Computed values

At the HSE03 level, a (100)-oriented surface of LaHfNbN$_3$ [P2$_1$/m] (film thickness 11.1 Å) shows a N(E) within ~0.2 eV of E$_F$ of 0.344 states/eV per atom.
According to PBEsol, Sr2Ag2CoO2Se2 [I4/mmm] has a N(E) within ~0.2 eV of E$_F$ of 0.469 states/eV per atom, a spin polarisation in the vicinity of the Fermi level of -85.05 % and a largest on-site spin moment of 1.980 Bohr magnetons. Experimentally, it has an ordered moment of 3.7 μB (for Co, 5 K, powder neutron diffraction).
At the vdW-DF-cx level, Ge$_3$Si$_4$ [R-3m] shows a N(E) within ~0.2 eV of E$_F$ of 0.361 states/eV per atom.
At the optB88-vdW level, Hf$_4$AlC$_2$Se [P-6m2] (+0.75% biaxial strain parallel to (0001)) shows a N(E) within ~0.2 eV of E$_F$ of 0.200 states/eV per atom.
According to optB88-vdW, UCd [P4/mmm] has a N(E) within ~0.2 eV of E$_F$ of 1.782 states/eV per atom, an average Fermi velocity of 2.516 10⁵ m/s, a spin polarisation in the vicinity of the Fermi level of 28.91 % and a largest on-site spin moment of 1.477 Bohr magnetons.
According to MS1, LiTcF$_6$ [Fm-3m] has a N(E) within ~0.2 eV of E$_F$ of 1.694 states/eV per atom.
At the PBEsol level, PdAu$_4$Sn [C2/m] (+2.25% biaxial strain parallel to (010)) shows a N(E) within ~0.2 eV of E$_F$ of 0.348 states/eV per atom, a strain energy per atom of 4.467 meV atom⁻¹ and an average in-plane stress (tensile positive) of 1.667 GPa.
At the r2SCAN+D3(BJ) level, LaPdZn$_2$Al [Imm2] shows a N(E) within ~0.2 eV of E$_F$ of 0.660 states/eV per atom.
At the PBEsol level, NiCu$_2$ [I4/mmm] (same cell size and shape as PdCu$_2$) shows a N(E) within ~0.2 eV of E$_F$ of 0.600 states/eV per atom, an average Fermi velocity of 4.155 10⁵ m/s, an unscreened plasma energy averaged over polarisation directions of 5.240 eV, a bare in-plane plasma frequency ω$_p$,ab of 5.113 eV, a Drude plasma frequency for light polarized along c of 5.484 eV and a directionally averaged resistivity–mean free path product of 9.512 10⁻¹⁶ Ω m².
At the HISS level, ordered WGe$_{0.5}$Si$_{1.5}$ [Amm2] shows a N(E) within ~0.2 eV of E$_F$ of 0.053 states/eV per atom.
At the LDA level, ordered Cd$_{0.75}$Zn$_{0.25}$O [I4/mmm] shows a N(E) within ~0.2 eV of E$_F$ of 0.111 states/eV per atom.
According to PBEsol, a (10-10) surface slab of La$_2$PdAl$_6$ (≈10-Å-thick layer with the outermost Al substituted by Zn, indices in the ordered crystal's lattice basis) has a N(E) within ~0.2 eV of E$_F$ of 0.584 states/eV per atom.